## antiperovskite PbSr₃O
HSE06 results
calculated smallest valence-to-conduction band gap at the same k-point: 0.168 eV

## coesite (silica), under biaxial strain of +2.4% in the (100) plane, other dimensions fixed
HSE06 results
calculated smallest valence-to-conduction band gap at the same k-point: 7.462 eV
measured: unstrained SiO2 (P42/mnm): optical gap = 8.75 eV (single crystal, 290 K, optical absorption threshold)

## Na2CuAg3Cl6 in C2, -3.6% biaxial strain in the (100) plane
optB88-vdW results
calculated smallest valence-to-conduction band gap at the same k-point: 0.958 eV

## Sn₂ZrSe₆ in No. 162
HSE06+D3(BJ) results
calculated smallest valence-to-conduction band gap at the same k-point: 0.925 eV